First-principles data

V3Mn4Si (vanadium manganese silicide) (R-3m, No. 166), substitutional arsenic impurity at the silicon site, 1/4 substitution by SevenNet-l3i5 (machine-learned potential) => ΔE_sub 1.00 eV
CaY3Ir (P21/m) by r2SCAN => electronic density of states at the Fermi level N(E_F) 0.86 per eV per atom
RuKRb2OF5 (I4mm, No. 107) by r2SCAN => energy above the ground-state hull 9 meV per atom, crystal binding energy relative to isolated atoms 4.09 eV per atom, calculated density 3.94 g/cm³
La2Ni3Al5 intermetallic (Ibam, No. 72) by r2SCAN => electronic density of states at the Fermi level N(E_F) 0.38 per eV per atom
K4WO5 (I4) by revTPSS (remark: doubtful: it includes the strain energy of another functional's geometry) => ΔE_f -1.86 eV per atom
rock-salt RbBr (Fm-3m) by rVV10 => K_0 16 GPa [observed: bulk modulus = 13 GPa (rocksalt, 293 K)]
Mn4Ta2O9 (Cc) by r2SCAN+U => K_0 163 GPa [observed: Mn4Ta2O9 (P-3c1): bulk modulus = 153.3 GPa (powder, high-pressure synchrotron XRD)]
LaCu3Se3 (R-3) by r2SCAN => band gap pressure coefficient -11.1 meV/GPa, calculated change in band gap per unit volumetric strain 0.71 eV, calculated direct-gap volume deformation potential a_V -2.15 eV, bulk modulus B 64.2 GPa
Pr2Ir3Si5 (praseodymium iridium silicide) (Ibam, No. 72) by r2SCAN => ΔE_f -1.01 eV per atom
monolayer Sb2Te3 on Ta2Se by r2SCAN+rVV10 => ideal work of separation (unrelaxed) 0.332 J/m², interlayer distance 3.35 Å, work function Φ of the contact 3.75 eV, vacuum level change (sheet-covered minus bare surface) 0.444 eV
CaCuP2 (calcium copper phosphide) (Cmcm, No. 63) by r2SCAN => K_0 86 GPa
BaPt2P3 (barium platinum phosphide) (P21/c, No. 14) by r2SCAN => √⟨u²⟩ per Cartesian component for Ba at 0 K 0.047 Å, √⟨u²⟩ per Cartesian component for Pt at 0 K 0.031 Å, √⟨u²⟩ per Cartesian component for P at 0 K 0.045 Å
Ag2BaGeSe4 (I222, No. 23) by r2SCAN+rVV10 and r2SCAN => Tr(ε_∞)/3 7.12
CaLaSi4 (calcium lanthanum silicide) (I-4m2, No. 119) by phonons alone in r2SCAN, at 300 K => electron mean free path λ at 300 K (r2SCAN) 7.7 nm
TaFe3B2 (tantalum iron boride) (P6/mmm, No. 191) by r2SCAN => spectral width of the hyperbolic regime 0.00 eV, mean imaginary dielectric constant ε₂ due to interband transitions at wavelengths of 800 to 2500 nm 58
MnAlCl5 (C2/c) by r2SCAN+U+rVV10 => NN Al–Cl separation 2.15 Å, NN Mn–Cl separation 2.43 Å